Calculated properties

At the r2SCAN + spin-orbit coupling level, Al4 Co1 Rh2 [P4/mmm] shows a m<sub>orb</sub>(Co) for M ∥ a of 0.030 Bohr magnetons. According to r2SCAN with HSE06 band edges, the Mg vacancy in ordered MgSe<sub>0.5</sub>S<sub>0.5</sub> [R-3m] (growth conditions most conducive to defect formation) has a defect formation energy at mid-gap of 0.08 eV. At the HSE06+D3(BJ) level, As1 Br1 Se1 [P2<sub>1</sub>/m] (in the AsSeCl lattice) shows a frequency of the lowest Γ-point optical mode (negative values denote imaginary frequencies) of 69.73 1/cm. At the DFT-r2SCAN level, Cu2 Li1 P2 Sm1 [P-3m1] shows an interband ε<sub>2</sub> averaged over 800–2500 nm of 13. At the DFT-PBEsol level, ordered CsCd<sub>0.5</sub>Zn<sub>0.5</sub>F<sub>3</sub> [Fm-3m] shows a V/N of 16.2 Å^3/atom. According to DFT-r2SCAN, Ca1 Ga10 Mg2 [Fmmm] has a V/N of 19.4 Å^3/atom. According to r2SCAN+rVV10, Ni<sub>3</sub>S<sub>2</sub>(01-12) on Cu<sub>2</sub>SiSe<sub>3</sub>(010) (remark: this method failed a lab check: work of separation) has a work of separation of 1.93 J m⁻². According to DFT-r2SCAN, Ba2 Ge3 Mg1 Pd4 [P-4m2] has an ε<sub>2</sub> at 3 eV excluding the intraband (Drude) term of 7.4 and an ε<sub>2</sub> at 5 eV excluding the intraband (Drude) term of 5.7. According to r2SCAN with HSE06 band edges, In on Cu's site in Cu2In2Se3S [C2] (in the growth that favours it most) (remark: further charges may be stable) has an E<sub>form</sub> at the VBM (q = +2) of -0.51 eV, an E<sub>form</sub> at the VBM (q = +1) of 0.34 eV and an E<sub>form</sub> at the VBM (q = 0) of 1.22 eV. According to DFT-r2SCAN, Nb2RhPd6 [C2/m] has a bare plasma frequency ω<sub>pl</sub> of 3.32 eV, an rms electron group velocity at E<sub>F</sub> of 3.37 ×10⁵ m/s, a product of resistivity and mean free path of 16.5 ×10⁻¹⁶ Ω m², a smallest intraband plasma frequency of 2.88 eV, a maximum Drude plasma frequency of 3.53 eV and an electrical resistivity times electron mean free path (ρ·λ) for transport along the best axis of 14.5 ×10⁻¹⁶ Ω m². At the DFT-r2SCAN level, Ga1 Mg3 Pd1 [Pm] shows an average atomic basin volume of magnesium from Bader analysis of 8.8 Å^3, an average atomic basin volume of palladium from Bader analysis of 36.0 Å^3 and an average atomic basin volume of gallium from Bader analysis of 29.8 Å^3. According to DFT-r2SCAN, a randomly mixed alloy of MgSi<sub>0.375</sub>Ge<sub>0.625</sub>N<sub>2</sub> [Pna2<sub>1</sub>] has a mixing enthalpy of 6.5 meV atom⁻¹, a regular solution parameter Ω of 0.111 eV per shared site, a volumetric mass density of 3.98 g/cm³ and an excess volume relative to Vegard's law of 0.0 %. At the DFT-PBEsol level, Mg4SnSe2Te3 [R3m] (-2% biaxial strain in the (0001) plane) shows a frequency of the lowest Γ-point optical mode (negative values denote imaginary frequencies) of 47.92 1/cm. At the MACE-MPA-0 (machine-learned potential) level, ordered Al<sub>0.5</sub>In<sub>0.5</sub>P<sub>0.5</sub>Sb<sub>0.5</sub> [Pm] shows a V/N of 27.5 Å^3/atom. According to DFT-r2SCAN, Co1 La2 Mg4 Rh1 [Amm2] has a 4d orbital population per Rh atom (occupied states) of 8.7 and a centre of gravity of the occupied Rh 4d states with respect to the Fermi energy of -2.25 eV. At the DFT-r2SCAN level, AlPO<sub>4</sub> (aluminum orthophosphate) [I-4] shows a splitting of the top two valence bands of 0.00 eV. According to r2SCAN+rVV10, Ba1 Pt1 Sr1 [C2/m] has a magnitude of e²qQ/h at the Sr site of 3.60 MHz and a highest zero-field quadrupole resonance frequency of the Sr nuclei of 0.592 MHz. At the r2SCAN+rVV10 level, Tl2PdI2Br4 [C2/m] shows a conduction-band density-of-states effective mass of 0.64 mₑ, an electron effective density of states (Nc) at room temperature of 1.3e+19 per cm³, an energy separation to the next conduction band of 0.65 eV, an effective hole mass of 1.3 mₑ, a hole DOS effective mass of 1.9 mₑ and a valence-band effective DOS at room temperature of 6.8e+19 per cm³. According to DFT (LDA), Cu1 Pd1 Rh1 Zr1 [Pmmm] has a V/N of 14.4 Å^3/atom. According to DFT-HSE06, purple plague (gold dialuminide) (remark: doubtful: it includes the strain energy of another functional's geometry) has a ΔH<sub>f</sub> of -0.46 eV per atom. In experiments on it, the formation enthalpy is -30.2 kcal/mol (298 K). According to PBEsol+D3(BJ), BiSeBr (bismuth selenide bromide) [R3m] has a theoretical minimum direct energy gap of 1.232 eV. Experiment gives BiSeBr (Pnma) a smallest direct gap of 1.54 eV (film, room-temperature photoluminescence peak). At the DFT-r2SCAN level, Ba1 Pd1 [P6<sub>3</sub>/mmc] shows a partial DOS of Ba 5d states at E<sub>F</sub> per eV and Ba atom of 0.30 and a partial DOS of Pd 4d states at E<sub>F</sub> per eV and Pd atom of 0.036. At the DFT-r2SCAN level, Ir1 Rh2 [P-3m1] shows a partial DOS of Rh 4d states at E<sub>F</sub> per eV and Rh atom of 1.07 and a partial DOS of Ir 5d states at E<sub>F</sub> per eV and Ir atom of 0.87. At the r2SCAN + spin-orbit coupling level, Ag2 Cu1 Te4 V1 [P-42m] (remark: The undoped crystal's own electrons and holes change the coefficient by 10 μV/K or more up to 10¹⁸ per cm³ at 600 K and up to 10¹⁹ at 900 K, and the second set's often at heavier doping and lower temperature too. Those values hang on the gap, and on giving electrons and holes the same relaxation time. r2SCAN usually makes a gap too narrow) shows a σ/τ (undoped, 300 K) of 7e-05 ×10¹⁸ per Ω m s, a σ/τ (undoped, 600 K) of 0.050 ×10¹⁸ per Ω m s and a σ/τ (undoped, 900 K) of 0.56 ×10¹⁸ per Ω m s. According to DFT-r2SCAN, beta-calcium pentafluoroaluminate has a magnitude of e²qQ/h at the Al site of 8.32 MHz and a highest zero-field quadrupole resonance frequency of the Al nuclei of 2.49 MHz. According to MS0, Ba2SiGeO6 [P21] (remark: doubtful: it includes the strain energy of another functional's geometry) has a ΔH<sub>f</sub> of -2.82 eV per atom. At the PBEsol+DMFT at 600 K with U = 4.4 eV and a fixed double counting level, Ir2 La1 Ti2 [I4/mmm] (u: 4.4, double counting: fixed, bands: pbesol, kelvin: 600) shows a share of the density of states projected onto magnetic ions at the poorer gap edge in dynamical mean-field theory (0 if there is no gap or a wide band sets it) of 0.00 %. At the DFT-r2SCAN level, Ru1 Si2 [Cmce] (temperature: 300 K) shows a lattice heat conductivity of 20 W/m·K, an isotope-pure lattice thermal conductivity (LTC) of 21 W/m·K, a lattice thermal conductivity κ<sub>L</sub> for 100 nm grains of 11 W/m·K, a lattice thermal diffusivity (D<sub>lat</sub>) of 8.0 mm²/s, a C<sub>V</sub> of 2.48 MJ/(m³ K) and a C<sub>v</sub>-weighted anharmonic phonon linewidth as % of frequency of 0.38. At the r2SCAN + spin-orbit coupling level, positive charge carriers (holes) in As2 Ba1 Nb2 O11 [R-3m] shows a thermopower at 600 K for a doping level of 1e+18 cm⁻³ of 810 μV K⁻¹, a thermopower at 600 K for a doping level of 1e+19 cm⁻³ of 612 μV K⁻¹, a thermopower at 600 K for a doping level of 1e+20 cm⁻³ of 414 μV K⁻¹ and a thermopower at 600 K for a doping level of 1e+21 cm⁻³ of 213 μV K⁻¹. At the DFT-r2SCAN level, Al2 Fe1 Ti1 [F-43m] (temperature: 600 K) shows a third- to second-order force ratio F<sub>3</sub>/F<sub>2</sub> in percent at classical thermal displacements of 18, a 100 × τ<sub>4ph</sub>⁻¹/τ<sub>total</sub>⁻¹ for heat-carrying modes of 8 and a coherence contribution to lattice thermal conductivity in percent of 6. According to r2SCAN + spin-orbit coupling, positive charge carriers (holes) in B1 O3 Sb1 Sr3 [P6<sub>3</sub>/mmc] has a (S²σ/τ)_max at room temperature of 14 ×10¹⁰ W/(m K² s), a (S²σ/τ)_max at T = 600 K of 28 ×10¹⁰ W/(m K² s) and a (S²σ/τ)_max at T = 900 K of 35 ×10¹⁰ W/(m K² s). At the HSE06+BSE level, Ag1 La1 O2 [P6<sub>3</sub>/mmc] (remark: doubtful) shows a lowest direct exciton binding energy of 0.684 eV and a 589 nm refractive index with excitonic contributions included of 2.273.